Reported measurements

According to lab measurements, LiCSO3F3 (P21/c, 36 atoms per cell, 293 K, diffraction) has a cell volume of 495.4 Å³.

According to lab measurements, Yb2FeS4 (Fd-3m, 56 atoms per cell, diffraction) has a cell volume of 1273 Å³.

In the laboratory, Fe8N (α'', tetragonal, I4/mmm, Z = 2, constrained precipitates in α-Fe matrix) shows a cell volume of 205.9 Å³.

In the laboratory, ErTiGe (P4/nmm, Z = 2, polycrystal, 295 K, powder X-ray diffraction) shows a cell volume of 121.9 Å³.

According to lab measurements, NaUO3 (Pnma, Z = 4, powder, diffraction) has a cell volume of 282.3 Å³.

In the laboratory, LiSi2N3 (Cmc21, 24 atoms per cell, 293 K, powder XRD) shows a cell volume of 233.3 Å³.

According to lab measurements, TlF3 (Pnma, 16 atoms per cell, diffraction) has a cell volume of 198.5 Å³.

According to lab measurements, MnSnF6 (R-3, hexagonal axes, Z = 3) has a cell volume of 358.3 Å³.

According to lab measurements, HoVO4 (I41/amd, 24 atoms per cell, diffraction) has a cell volume of 311.5 Å³.

According to lab measurements, Co2CrAl (L2_1, Fm-3m, 16 atoms per cell) has a cell volume of 188.6 Å³.

In the laboratory, Li (R-3m, hexagonal axes, 9 atoms per cell, polycrystal, 20 K, neutron powder diffraction by Berliner et al.) shows a cell volume of 189.6 Å³.

In the laboratory, BaTiO3 (Pm-3m, Z = 1, diffraction) shows a cell volume of 68.04 Å³.

According to lab measurements, NbBe3 (hR12, R-3m, hexagonal axes, Z = 9) has a cell volume of 379.2 Å³.

In the laboratory, CsNaSi2O5 (Pna21, 72 atoms per cell, diffraction) shows a cell volume of 1116 Å³.

According to lab measurements, Li3PO4 (Pnma, Z = 4, diffraction) has a cell volume of 316.5 Å³.

According to lab measurements, Ni(BrO4)2(H2O)6 (P-3, 29 atoms per cell, single crystal) has a cell volume of 291.2 Å³.

According to lab measurements, PrFeSi (PbFCl type, P4/nmm, Z = 2) has a cell volume of 114.9 Å³.

In the laboratory, GaMo4Se8 (R3m, hexagonal axes, 39 atoms per cell, 40 K, diffraction) shows a cell volume of 787.5 Å³.

According to lab measurements, Ba6(NiO3)5 (R32, hexagonal axes, Z = 3, single crystal, single-crystal X-ray diffraction) has a cell volume of 1090 Å³.

According to lab measurements, FeS2 (Pnnm, Z = 2, diffraction) has a cell volume of 81.65 Å³.

According to lab measurements, Co7Mo6 (μ (Fe7W6 type), R-3m, hexagonal axes, 39 atoms per cell, single crystal, X-ray diffraction) has a cell volume of 503 Å³.

In the laboratory, RbCeSe2 (alpha-NaFeO2 type delafossite, R-3m, hexagonal axes, Z = 3, 300 K, synchrotron x-ray and neutron powder co-refinement) shows a cell volume of 397.9 Å³.

In the laboratory, MnSe (β, zinc blende, F-43m, 8 atoms per cell, 298 K) shows a cell volume of 205.6 Å³.

According to lab measurements, CrB2 (P6/mmm, Z = 1, ceramic, 298 K, X-ray powder diffraction) has a cell volume of 23.53 Å³.